C40 VSi2 (P6422): theory against experiment

C12. Calculations give 57.06 GPa with r²SCAN, 97.03 GPa with MACE-MPA-0 (machine-learned potential), 56.38 GPa with PET-OMat-S (machine-learned potential), 62.1 GPa with GGA-PBEsol and 56.18 GPa with GGA-PBE. Measurements give 50.6 GPa (experimental value quoted from Chu et al. 1996).

C13. Calculations give 78.2 GPa with r²SCAN, 129.3 GPa with MACE-MPA-0 (machine-learned potential), 79.23 GPa with GGA-PBEsol, 87.3 GPa with PET-OMat-S (machine-learned potential) and 74.52 GPa with GGA-PBE. In the lab it is 68.1 GPa (experimental value quoted from Chu et al. 1996).

Density. Calculations give 4.747 g/cm³ with r²SCAN, 4.641 g/cm³ with GGA-PBE, 4.76 g/cm³ with GGA-PBEsol, 4.77 g/cm³ with revTPSS, 4.77 g/cm³ with r2SCAN+rVV10 and 4.67 g/cm³ with optB86b-vdW. Measurements give 4.7 g/cm³ (hexagonal), 4.71 g/cm³ (CrSi2 type, X-ray density), 4.63 g/cm³ (C40) and 4.6 g/cm³ (300 K).

Plasma energy. Calculations give 2.79 eV with r²SCAN and 2.82 eV with r2SCAN, from the optical spectrum. In the lab it is 2.75 eV (Drude fit to optical constants).

Formation energy. Calculations give -0.694 eV/atom with HSE06+D3, -0.458 eV/atom with PET-OMATPES (a learned potential that was trained on r2SCAN), at its own relaxed structure and not DFT's, -0.484 eV/atom with GGA-PBE, -0.482 eV/atom with PET-OMat-S (machine-learned potential), -0.596 eV/atom with HSEsol, -0.538 eV/atom with HSE, -0.447 eV/atom with rSCAN, -0.459 eV/atom with revPBE, -0.46 eV/atom with rev-vdW-DF2, -0.533 eV/atom with vdW-DF-cx, -0.116 eV/atom with BLYP, -0.466 eV/atom with BEEF-vdW, with its ensemble's spread, -0.579 eV/atom with LDA and -0.465 eV/atom with r²SCAN. Experiment gives -30 kcal/mol, or -0.434 eV/atom (formation enthalpy, 298 K), -125.6 kJ/mol, or -0.4339 eV/atom (formation enthalpy, hexagonal), -125.52 kJ/mol, or -0.43364 eV/atom (formation enthalpy, 298 K) and -112 kJ/mol, or -0.388 eV per atom (formation enthalpy, by high-temperature calorimetry).

C33. Calculations give 438 GPa with GGA-PBE, 467.4 GPa with GGA-PBEsol, 467.5 GPa with MACE-MPA-0 (machine-learned potential), 466 GPa with r²SCAN and 406.3 GPa with PET-OMat-S (machine-learned potential). In the lab it is 422.3 GPa (experimental value quoted from Chu et al. 1996).

Thermal expansion at 300 K. Calculations give 7.656 10⁻⁶/K with GGA-PBEsol, 7.9 10⁻⁶/K with PBEsol, quasi-harmonic to first order and 8.3 10⁻⁶/K with a learned potential, quasi-harmonic to first order, on a structure that the potential relaxed and DFT didn't. In the lab it is 11 10⁻⁶/K (hexagonal) and 11.2 10⁻⁶/K (298 K).

Heat capacity at 300 K. Calculations give 63.9 J/(K mol VSi2) with GGA-PBEsol, 64.2 J/(K mol VSi2) with PBEsol, quasi-harmonic to first order, at constant pressure, with the electrons' part, if any and 63.3 J/(K mol VSi2) with a learned potential, quasi-harmonic to first order, at constant pressure, without any electrons' part, on a structure that the potential relaxed and DFT didn't. Measurements give 15.379 cal/(mol K) (heat capacity, 298 K).

C44. Calculations give 146 GPa with r²SCAN, 120.7 GPa with PET-OMat-S (machine-learned potential), 131.9 GPa with MACE-MPA-0 (machine-learned potential), 140.1 GPa with GGA-PBEsol and 134.3 GPa with GGA-PBE. In the lab it is 135.7 GPa (experimental value quoted from Chu et al. 1996).

Band gap. Calculations give 0.00 eV with HSE, 0.00 eV with RPBE, 0.00 eV with GGA-PBE, 0.00 eV with SCAN, 0.00 eV with vdW-DF-cx, 0.00 eV with PBEsol+DMFT, 0.00 eV with PW91, 0.00 eV with SCAN+rVV10, 0.00 eV with r²SCAN, 0.00 eV with GGA-PBEsol, 0.00 eV with HISS, 0.00 eV with optB86b-vdW, 0.00 eV with rMS-RPBEl and 0.00 eV with LDA. Experiment gives 0 eV (a metal, no gap).